First-principles data

With GGA-PBEsol, we obtain for HfZr2C2N [P3m1] a ρλ figure of merit for basal-plane transport of 13.29 10⁻¹⁶ Ω m², a c-axis resistivity–mean free path product of 23.77 10⁻¹⁶ Ω m², a Voigt-Reuss-Hill Poisson ratio ν_VRH of 0.199, an aggregate compressional wave velocity V_P of 7.464 km/s, a transverse wave speed c_T in a polycrystalline solid of 4.575 km/s and a Debye temperature Θ_D from the average sound velocity of 651.4 K.
Calculations on an isolated sheet of ScSbTe3 [P2/m] (number of layers: 1) with PBE+D3(BJ) yield an energy of cleavage of 0.4 J/m².
Calculations on SmNiAs [P63/mmc] with GGA-PBE (remark: 4f moments left out) yield a net spin moment of 0.0 μ_B/atom.
Calculations on W2RhAl5 [P4/mmm] with DFT-LDA yield a density of electronic states g(E) within roughly 0.2 eV on either side of the Fermi level of 0.642 states/eV per atom.
Calculations on β-BaCu2S2 ((001) biaxial strain, ε = +1%) with HSEsol yield a theoretical E_g of 1.2 eV. Experiment gives unstrained BaCu2S2 (phase not stated) a band gap of 2.3 eV.
Calculations on LiSiBO4 [I-4] with GGA-PBE yield a formation energy of -2.6 eV/atom.
With Stillinger-Weber (force field), we obtain for CdHgSeTe [R3m] a cell volume per atom of 31 Å³ per atom.
With r²SCAN, for the best-conducting or the mean polarisation, we obtain for MoPtSi [Pnma] a first plasmon energy E_p (best-conducting or mean polarisation) of 23.38 eV.
Calculations on Li2AlCrO4 [P2/c] (double counting: following, kelvin: 600) with PBEsol+DMFT at 600 K yield a percentage of magnetic-ion-derived states at the poorer edge of the DMFT gap E_g, reported as 0 if E_g is zero or set by a wide band of 79 % and a mean persistent Cr moment (DMFT) of 2.9 μ_B.
Calculations on GaIn3As4 subjected to a strain of −1.15% with GGA-PBEsol yield a mixing enthalpy ΔH_mix relative to the binaries of 13.2 meV per atom.
With PW91, we obtain for BaAu2 [P6/mmm] ((10-10) biaxial strain, ε = +1%) a cell volume per atom of 29 Å³ per atom. In experiments on unstrained BaAu2 (P6/mmm), the volume is 27.44 Å³/atom (diffraction).
With GGA-PBEsol, we obtain for antifluorite disodium telluride a frequency of the lowest Γ-point optical mode (negative values denote imaginary frequencies) of 137.5 cm^-1, a κ_l,avg (300 K) of 3.376 W m-1 K-1 and a directionally averaged lattice thermal conductivity at 300 K without isotope scattering of 3.406 W m-1 K-1.
Calculations on Li2PtN [P6/mmm] with r²SCAN+rVV10 yield a lowest plasma energy E_p over electric-field directions of 2.31 eV, a total solar absorptance of a smooth, flat surface of 51 %, a localised surface plasmon Q factor (−ε_1/ε_2) for 1550 nm light of 4.62, an optical reflectance for 1550 nm light of 40 %, a visible light transmittance of a film 10 nm thick of 70 % and a reflectance contrast between polarisations at 1550 nm of 85 points.
Calculations on CsNa2Lu3F12 [P3] with GGA-PBE yield a net spin moment of 0.0 μ_B/atom.
Calculations on a sheet of ScSbSe2Te [R3m] (3 layers) with PET-OMat-S+D3(BJ) (machine-learned potential) yield an energy of cleavage of 0.5 J/m².
Calculations on GeHf2O6 [C2] ((100) biaxial strain, ε = +2.4%) with GGA-PBE yield a theoretical minimum direct energy gap of 4.422 eV.
Calculations on MgZn2O3 [P3m1] (-0.75% biaxial strain in the (10-10) plane) with GGA-PBEsol yield a directionally averaged hole effective mass (harmonic mean) of 0.734 m_0, a strain-induced change in total energy of 0.844 meV per atom and a ⟨σ_∥⟩ (tension positive) of -1.340 GPa.
Calculations on La3B2N3 [P2/m] (species: N2) with r²SCAN yield an exothermicity of the N2 uptake reaction of 5.86 eV per molecule and a N2 mass uptake (step 1) of 1.2 %.
Calculations on KNaLuF5 [C2221] (gap: HSE06, wavelength: 589, thickness: 500) with an independent-particle absorption spectrum (r²SCAN+rVV10, shifted to HSE06's gap) yield a V_d of 115.0.
With r²SCAN, we obtain for Ti2Be17 [R-3m] a cell volume per atom of 9 Å³ per atom.
Calculations on ThZrTe2 [P4/mmm] with r²SCAN+rVV10 yield a net spin moment of 0.0 μ_B/atom.
Calculations on tritellurium dichloride (Te3Cl2) [P2/c] with HSE yield a theoretical direct band gap of 1.81 eV. In the lab, Te3Cl2 (P21/c) shows a band gap of 1.52 eV.
With r²SCAN, we obtain for Zr2Pt3Al [R-3m] a D_calc of 12.87 g/cm3, a cohesive energy (E_coh) of 6.40 eV/atom and a DOS at the Fermi level of 0.44 per eV per atom.
Calculations on lithium metaborate (LiBO2) [R3] with r²SCANh yield a formation energy of -2.5 eV/atom. When LiBO2 (P21/c) is measured, the formation enthalpy is -243.4 kcal/mol (298 K, solution calorimetry).
With G0W0@r²SCAN (with r²SCAN's spin-orbit coupling added), we obtain for Sc2(SeO3)3·3H2O [R3c] a theoretical lowest direct energy gap at the G0W0 level including spin–orbit interaction of 7.84 eV and a theoretical E_g,dir − E_g (G0W0+SOC) of 0.02 eV.
Calculations on CaZnOTe [P63mc] with HSE yield a formation energy of -1.7 eV/atom.
With GGA-PBEsol, we obtain for β′-AuZn (20 GPa) an electron-phonon coupling constant λ of 0.363 and a mean free path of electrons at 300 K of 17.98 nm.
With Boltzmann equation in PET-MAD, on a structure that the potential relaxed and DFT didn't, we obtain for Zn2GaTaN4 [I-4] (temperature: 300) a proportion of lattice thermal conductivity due to interband phonon tunnelling at 300 K (Boltzmann transport, machine-learned interatomic potential) of 0.0 %, a Γ_4ph/Γ_total of heat-carrying modes (300 K, BTE, ML potential) of 4 % and a κ-weighted median phonon MFP (MLIP, BTE, 300 K) of 219.8 nm.
Calculations on TiVAs2 [P-3m1] with r²SCAN yield a cell volume per atom of 17 Å³ per atom.
With the Wannier-Mott model (on r²SCAN's masses and permittivity), we obtain for Ge2ON2 [Cmc21] an exciton binding energy E_b (Wannier–Mott model) of 0.293 eV and an exciton Bohr radius (Wannier-Mott model) of 6.4 Å.
Calculations on ZrOsP [Pnma] with r²SCAN, from the Fermi surface yield a direction-averaged plasma frequency of 2.98 eV.
With GGA-PBEsol, we obtain for VNbN2 [P-6m2] a formation energy of -1.3 eV/atom.